* tetragonal NiSr2O4 (#139), FM ordering: GGA-PBEsol calculated band gap 0.00 eV
* monoclinic C5H7AgO2 (#14): HSE calculated band gap 3.91 eV
* tetragonal CuPd2Zr (#139): GGA-PBEsol calculated band gap 0.00 eV
* hexagonal Zr3GaN2 (#194): HSE calculated band gap 0.00 eV
* monoclinic TaS4I (#15): HSE calculated band gap 0.00 eV
* hexagonal YKO2 (#194): HSE calculated band gap 5.75 eV
* monoclinic MoW3Tl2O12 (#12): HSE calculated band gap 0.93 eV
* triclinic CrLi4O5 (#2): HSE calculated band gap 2.54 eV
* triclinic Cd5STe2Se2 (#1): HSE calculated band gap 1.48 eV
* Ni2Pt9Zn (P4/mmm): r²SCAN calculated band gap 0.00 eV
* TiWMoO8 (P21): DD-r2SCANH with spin-orbit coupling calculated band gap 3.44 eV
* rhombohedral C12H24N3O12Tb (#146): HSE (remark: 4f levels left out) calculated band gap 6.64 eV
* monoclinic MoS3O9 (#9): HSE calculated band gap 2.09 eV
* hexagonal Mn3LaGe2 (#194): r²SCAN calculated band gap 0.00 eV
* monoclinic BeAs2 (#15): GW (G0W0@r2SCAN) calculated band gap 1.21 eV
* tetragonal Bi4RuI2 (#87): HSE calculated band gap 1.08 eV
* HfCl2 (Cm): HSE06+D3(BJ) calculated band gap 1.35 eV
* rhombohedral Sn6AuPd8 (#148): r²SCAN calculated band gap 0.00 eV
* orthorhombic La4HF3Cl8 (#44): HSE12 calculated band gap 5.87 eV
* olivine-type beryllium aluminate: rev-vdW-DF2 calculated band gap 6.32 eV; vs observed: band gap = 9.0 eV (approximate value)
* InxAl1−xN (x = 0.117) (#186), random substitutional alloy: HSE calculated band gap 4.48 eV
* Ga2Al2N3P (Cmm2), +1% biaxial strain in the (001) plane: HSE calculated band gap 0.93 eV
* trigonal Bi4Mg5Sr (#164): HSE (remark: without spin-orbit coupling) calculated band gap 0.59 eV
* C20H36N4O10 (P-1): HSE calculated band gap 6.03 eV
* C14 Laves phase Re2Sc: r²SCAN calculated band gap 0.00 eV; vs observed: band gap = 0 eV (MgZn2 type, a metal, no gap)
* trigonal Au2Ag2CaBa (#164): r²SCAN calculated band gap 0.00 eV
* tetragonal Ga2Co2Ca (#139), constrained to the CaCo2Si2 lattice: GGA-PBEsol calculated band gap 0.00 eV
* CaAl2S4 (Fddd): r2SCANh calculated band gap 4.53 eV; vs observed: band gap = 4.83 eV (single crystal, 13 K, optical absorption)
* trigonal SiAs4Te7 (#164): HSE calculated band gap 0.36 eV
* monoclinic Pt2TaS3Se3 (#8), +2.4% biaxial strain parallel to (100): HSE06+D3(BJ) calculated band gap 0.00 eV
* Co4RhPd (F-43m): r²SCAN calculated band gap 0.00 eV
* MgAl2O4 spinel (Fd-3m), -3% biaxial strain in the (110) plane, other dimensions held: rMGGAC calculated band gap 7.02 eV